Simulation summary

According to PBEsol, rhombohedral AlH3 (aluminium hydride) in R-3c (-0.75% (0001) biaxial strain) has a C33 of 127.2 GPa, a C44 of 58.27 GPa, an E_strain of 0.206 meV/atom, a ν (Hill average) of 0.068, a speed of sound (longitudinal, polycrystalline) of 8.174 km s⁻¹ and an aggregate shear-wave velocity V_S of 5.564 km s⁻¹.
At the PBEsol level, tetragonal ordered Sc0.75Ga0.25N in I4/mmm shows a C33 of 374.1 GPa, a C44 of 160.1 GPa, a ν (Hill average) of 0.219, a speed of sound (longitudinal, polycrystalline) of 9.004 km s⁻¹, an aggregate shear-wave velocity V_S of 5.399 km s⁻¹ and a Debye temperature from elastic constants of 803.4 K.
According to PBEsol, ScAlN2 in R3m has a C33 of 332.3 GPa, a C44 of 31.55 GPa, a ν (Hill average) of 0.348, a speed of sound (longitudinal, polycrystalline) of 8.473 km s⁻¹, an aggregate shear-wave velocity V_S of 4.096 km s⁻¹ and a Debye temperature from elastic constants of 593.3 K.
At the r2SCAN level, delafossite copper(I) aluminate in R-3m shows a C33 of 607.3 GPa, a C44 of 41.88 GPa, a ν (Hill average) of 0.296, a speed of sound (longitudinal, polycrystalline) of 7.763 km s⁻¹, an aggregate shear-wave velocity V_S of 4.175 km s⁻¹ and a Debye temperature from elastic constants of 646.3 K.
At the PBE+D3(BJ) level, rhombohedral AlGaO3 in R3m (-0.5% (0001) biaxial strain) shows a C33 of 73.77 GPa, a C44 of 42.67 GPa, an E_strain of 0.408 meV/atom, an avg. in-plane stress (+ = tension) of -1.450 GPa, a ν (Hill average) of 0.305 and a speed of sound (longitudinal, polycrystalline) of 6.073 km s⁻¹.
At the PBEsol level, tetragonal ordered In0.5Al0.5Sb in P-4m2 shows a C33 of 69.36 GPa, a C44 of 31.61 GPa, a ν (Hill average) of 0.283, a hardness (Vickers, empirical estimate) of 3.699 GPa, a speed of sound (longitudinal, polycrystalline) of 4.012 km s⁻¹ and an aggregate shear-wave velocity V_S of 2.208 km s⁻¹.
At the PBEsol level, GaInP2 in P3m1 shows a C33 of 159.2 GPa, a C44 of 32.52 GPa, a ν (Hill average) of 0.271, a hardness (Vickers, empirical estimate) of 5.945 GPa, a speed of sound (longitudinal, polycrystalline) of 5.274 km s⁻¹ and an aggregate shear-wave velocity V_S of 2.954 km s⁻¹.
At the PBEsol level, AlN (aluminium nitride) (under 8 GPa) shows a C33 of 378.3 GPa, a C44 of 114.1 GPa, a ν (Hill average) of 0.279, a speed of sound (longitudinal, polycrystalline) of 10.78 km s⁻¹, an aggregate shear-wave velocity V_S of 5.969 km s⁻¹ and a Debye temperature from elastic constants of 916.7 K. Experiment gives AlN (P63mc) at ambient pressure a C44 of 124.6 GPa (single crystal, ultrasonic pulse-echo), a Poisson's ratio of 0.25 (ceramic, hot-pressed), a longitudinal speed of sound of 10.73 km/s (ceramic, sample density 3.254 g/cm3) and a Debye temperature of 1150 K (298 K). Experiment gives AlN (wurtzite, P63mc) at ambient pressure a C33 of 390 GPa (300 K) and a transverse speed of sound of 6333 m/s.
According to PBEsol, nickeline (nickel monoarsenide) in P63/mmc has a C33 of 241.0 GPa, a C44 of 64.11 GPa, a ν (Hill average) of 0.346, a speed of sound (longitudinal, polycrystalline) of 5.295 km s⁻¹, an aggregate shear-wave velocity V_S of 2.568 km s⁻¹ and a Debye temperature from elastic constants of 357.4 K.
According to PBEsol, trigonal Al2GaN3 in P-3m1 has a C33 of 616.6 GPa, a C44 of 163.5 GPa, a ν (Hill average) of 0.196, a speed of sound (longitudinal, polycrystalline) of 9.831 km s⁻¹, an aggregate shear-wave velocity V_S of 6.044 km s⁻¹ and a Debye temperature from elastic constants of 966.5 K.
According to PBEsol, rhombohedral YKS2 in R-3m (+1.5% (0001) biaxial strain) has a C33 of 70.89 GPa, a C44 of 27.85 GPa, an avg. in-plane stress (+ = tension) of 1.518 GPa, a ν (Hill average) of 0.226, a speed of sound (longitudinal, polycrystalline) of 5.132 km s⁻¹ and an aggregate shear-wave velocity V_S of 3.052 km s⁻¹.
At the PBEsol level, tetragonal silicon(IV) sulfide (-3% (001) biaxial strain) shows a C33 of 57.21 GPa, a C44 of 37.27 GPa, an E_strain of 2.614 meV/atom, an avg. in-plane stress (+ = tension) of -0.628 GPa, a ν (Hill average) of 0.218 and a speed of sound (longitudinal, polycrystalline) of 4.850 km s⁻¹.
At the PBEsol level, SrAg2Ge2 in I4/mmm shows a C33 of 124.9 GPa, a C44 of 42.08 GPa, a ν (Hill average) of 0.284, a speed of sound (longitudinal, polycrystalline) of 4.128 km s⁻¹, an aggregate shear-wave velocity V_S of 2.266 km s⁻¹ and a Debye temperature from elastic constants of 273.2 K.
According to PBEsol, trigonal ordered InP0.5Sb0.5 in P3m1 has a C33 of 103.3 GPa, a C44 of 19.44 GPa, a ν (Hill average) of 0.304, a hardness (Vickers, empirical estimate) of 3.489 GPa, a speed of sound (longitudinal, polycrystalline) of 3.924 km s⁻¹ and an aggregate shear-wave velocity V_S of 2.084 km s⁻¹.
According to PBEsol, lithium niobite (LiNbO2) has a C33 of 256.3 GPa, a C44 of 64.82 GPa, a ν (Hill average) of 0.228, a speed of sound (longitudinal, polycrystalline) of 7.325 km s⁻¹, an aggregate shear-wave velocity V_S of 4.348 km s⁻¹ and a Debye temperature from elastic constants of 679.1 K.
At the PBEsol level, tetragonal barium molybdate(VI) (under 6 GPa) shows a C33 of 102.4 GPa, a C44 of 31.58 GPa, a ν (Hill average) of 0.360, a speed of sound (longitudinal, polycrystalline) of 4.800 km s⁻¹, an aggregate shear-wave velocity V_S of 2.242 km s⁻¹ and a Debye temperature from elastic constants of 304.1 K. Measurements on BaMoO4 (I41/a) at ambient pressure find a Debye temperature of 295 K (calorimetric, relaxation calorimetry at very low temperatures).
At the PBEsol level, tetragonal PtRuZrSi2 in I-4m2 shows a C33 of 367.2 GPa, a C44 of 79.38 GPa, a direction-averaged ω_p of 4.947 eV, a free-carrier plasma energy in the ab plane of 4.321 eV, an ω_p ∥ c of 6.006 eV and an orientation-averaged ρλ product of 12.91 10⁻¹⁶ Ω m².
At the PBEsol level, magnesite (magnesium carbonate) in R-3c shows a C33 of 150.3 GPa, a C44 of 56.17 GPa, a ν (Hill average) of 0.253, a speed of sound (longitudinal, polycrystalline) of 8.215 km s⁻¹, an aggregate shear-wave velocity V_S of 4.724 km s⁻¹ and a Debye temperature from elastic constants of 743.2 K. In experiments on it, the C33 is 156 GPa (magnesite, 298 K), the C44 is 54.8 GPa (magnesite, 298 K), the Poisson's ratio is 0.251 (calcite type, 298 K, Hill average from measured single-crystal stiffnesses, ultrasonic pulse), the longitudinal speed of sound is 8.2 km/s (magnesite), the transverse speed of sound is 4.751 km/s (calcite type, 298 K, Hill average from measured single-crystal stiffnesses, ultrasonic pulse) and the Debye temperature is 746.8 K (single crystal, 298 K, from elastic constants, Hill average from single-crystal elastic constants, ultrasonic pulse).
According to PBEsol, trigonal TaHf2C2N in P3m1 has a C33 of 504.7 GPa, a C44 of 216.8 GPa, a direction-averaged ω_p of 5.542 eV, a free-carrier plasma energy in the ab plane of 5.803 eV, an ω_p ∥ c of 4.980 eV and an orientation-averaged ρλ product of 11.59 10⁻¹⁶ Ω m².
At the PBEsol level, anatase TiO2 in I41/amd shows a C33 of 192.4 GPa, a C44 of 45.28 GPa, a ν (Hill average) of 0.364, a speed of sound (longitudinal, polycrystalline) of 8.272 km s⁻¹, an aggregate shear-wave velocity V_S of 3.830 km s⁻¹ and a Debye temperature from elastic constants of 571.6 K. Measurements on TiO2 (P42/mnm) find a transverse speed of sound of 5.14 km/s (Voigt-Reuss-Hill average of measured elastic constants). Measurements on TiO2 (phase not stated) find a Poisson's ratio of 0.27. Measurements on TiO2 (rutile, P42/mnm) find a longitudinal speed of sound of 9.2 km/s (single crystal, 298 K, Hill average from single-crystal constants, Brillouin scattering). Measurements on TiO2 (tetragonal) find a Debye temperature of 760 K (single crystal).
At the PBEsol level, tetragonal MoTi2CN2 in I4/mmm shows a C33 of 647.3 GPa, a C44 of 145.5 GPa, a direction-averaged ω_p of 6.444 eV, a free-carrier plasma energy in the ab plane of 7.592 eV, an ω_p ∥ c of 3.048 eV and an orientation-averaged ρλ product of 7.390 10⁻¹⁶ Ω m².
At the PBEsol level, tetragonal zinc(II) fluoride shows a C33 of 199.3 GPa, a C44 of 34.64 GPa and a ν (Hill average) of 0.358. Measurements on it find a C33 of 192.2 GPa, a C44 of 39.5 GPa and a Poisson's ratio of 0.334 (rutile, 296 K, Hill average from single-crystal elastic constants, ultrasonic pulse).
At the PBEsol level, rhombohedral tetraaluminium tricarbide in R-3m shows a C33 of 370.0 GPa, a C44 of 105.3 GPa, a ν (Hill average) of 0.219, a speed of sound (longitudinal, polycrystalline) of 10.33 km s⁻¹, an aggregate shear-wave velocity V_S of 6.196 km s⁻¹ and a Debye temperature from elastic constants of 904.8 K.
At the PBEsol level, CdCN2 in R-3m shows a C33 of 265.4 GPa, a C44 of 11.63 GPa, a ν (Hill average) of 0.386, a speed of sound (longitudinal, polycrystalline) of 5.199 km s⁻¹, an aggregate shear-wave velocity V_S of 2.241 km s⁻¹ and a Debye temperature from elastic constants of 319.7 K.
According to PBEsol, tetragonal HgCd2S2Se in I-4m2 has a C33 of 69.08 GPa, a C44 of 23.64 GPa, a ν (Hill average) of 0.372, a speed of sound (longitudinal, polycrystalline) of 3.632 km s⁻¹, an aggregate shear-wave velocity V_S of 1.640 km s⁻¹ and a Debye temperature from elastic constants of 185.4 K.
According to r2SCAN, trigonal Mg2LaGe2 in P-3m1 has a C33 of 88.31 GPa, a C44 of 33.26 GPa, a direction-averaged ω_p of 4.214 eV, a free-carrier plasma energy in the ab plane of 4.251 eV, an ω_p ∥ c of 4.138 eV and an orientation-averaged ρλ product of 15.87 10⁻¹⁶ Ω m².
According to PBEsol, trigonal Al3RhCo in P3m1 has a C33 of 305.3 GPa, a C44 of 67.33 GPa, a direction-averaged ω_p of 5.148 eV, a free-carrier plasma energy in the ab plane of 5.357 eV, an ω_p ∥ c of 4.700 eV and an orientation-averaged ρλ product of 8.776 10⁻¹⁶ Ω m².
According to PBEsol, PdAuSn in I4/mmm has a C33 of 228.5 GPa, a C44 of 17.51 GPa, a ν (Hill average) of 0.397, a speed of sound (longitudinal, polycrystalline) of 3.640 km s⁻¹, an aggregate shear-wave velocity V_S of 1.506 km s⁻¹ and a Debye temperature from elastic constants of 191.8 K.
At the PBEsol level, hexagonal close-packed yttrium shows a C33 of 83.74 GPa, a C44 of 25.99 GPa, a direction-averaged ω_p of 4.149 eV, a free-carrier plasma energy in the ab plane of 3.488 eV, an ω_p ∥ c of 5.227 eV and an orientation-averaged ρλ product of 9.841 10⁻¹⁶ Ω m². When it is measured, the C33 is 76.9 GPa (hcp, single crystal, 300 K) and the C44 is 24.31 GPa (hcp, single crystal, 300 K).
At the PBEsol level, HfTiN2 in P4/nmm shows a C33 of 577.0 GPa, a C44 of 138.2 GPa, a ν (Hill average) of 0.237, a speed of sound (longitudinal, polycrystalline) of 7.120 km s⁻¹, an aggregate shear-wave velocity V_S of 4.177 km s⁻¹ and a Debye temperature from elastic constants of 629.8 K.
According to PBEsol, hexagonal Li5Ba in P6/mmm has a C33 of 17.22 GPa, a C44 of 4.69 GPa, a direction-averaged ω_p of 3.404 eV, a free-carrier plasma energy in the ab plane of 2.513 eV, an ω_p ∥ c of 4.705 eV and an orientation-averaged ρλ product of 18.72 10⁻¹⁶ Ω m².
According to PBEsol, hexagonal Cu6RhAl in P-6m2 has a C33 of 307.6 GPa, a C44 of 50.18 GPa, a ν (Hill average) of 0.349, a speed of sound (longitudinal, polycrystalline) of 5.340 km s⁻¹, an aggregate shear-wave velocity V_S of 2.572 km s⁻¹ and a Debye temperature from elastic constants of 376.2 K.